| Compound | Space group | Theory | Result | experiment |
|---|---|---|---|---|
| MgAl5 | P1 | r²SCAN | product of resistivity and electron mean free path along the least favourable axis 7.00 ×10⁻¹⁶ Ω m² | - |
| orthorhombic FeB4 (iron tetraboride) | Pnnm | r²SCAN | cell volume per atom 7.1 Å³/atom | volume 7.28 Å³/atom (diffraction) |